Sc2S2Te (space group Immm) was studied in GGA-PBEsol (remark: doubtful), where its mean electronic relative permittivity equals 11.16 and its long-wavelength refractive index (mean over directions) equals 3.341. Ca3AsIBr2 (space group P4/mmm) was studied in PBEsol+D3(BJ), where its mean electronic relative permittivity equals 5.500 and its long-wavelength refractive index (mean over directions) equals 2.345. Experimentally, GeO2 (P42/mnm) has an electronic permittivity of 4.4 (along c) and a refractive index of 2.016 (crystalline, 6-coordinated Ge, at 589 nm, mean over crystal directions if anisotropic). Experimentally, GeO2 (hexagonal, P3121) has a size of the birefringence of 0.04. Within GGA-PBEsol, rutile germanium(IV) oxide is found to have a mean electronic relative permittivity of 4.466, a long-wavelength refractive index (mean over directions) of 2.113 and a birefringence (extraordinary less ordinary index) of 0.072. Within r²SCAN, CsNaPdH2 (space group I4mm, no. 107) ((001) biaxial strain, ε = -1.5%) (remark: doubtful) is found to have a mean electronic relative permittivity of 6.835 and a long-wavelength refractive index (mean over directions) of 2.614. LaInF4 (space group C2/c) was studied in GGA-PBEsol, where its mean electronic relative permittivity equals 2.865 and its long-wavelength refractive index (mean over directions) equals 1.692. CdZn4Te5 (space group P3m1, no. 156) (+2% biaxial (0001) strain at constant perpendicular cell length) was studied in GGA-PBEsol (remark: doubtful), where its mean electronic relative permittivity equals 8.937 and its long-wavelength refractive index (mean over directions) equals 2.990. CdZnTe2 (space group Pmc21) (+4.5% shear strain between [100] and [001]) was studied in GGA-PBEsol (remark: doubtful), where its mean electronic relative permittivity equals 8.794 and its long-wavelength refractive index (mean over directions) equals 2.966. Within GGA-PBEsol, Ag2B2Te3Se (space group C2, no. 5) (remark: doubtful) is found to have a mean electronic relative permittivity of 11.55 and a long-wavelength refractive index (mean over directions) of 3.399.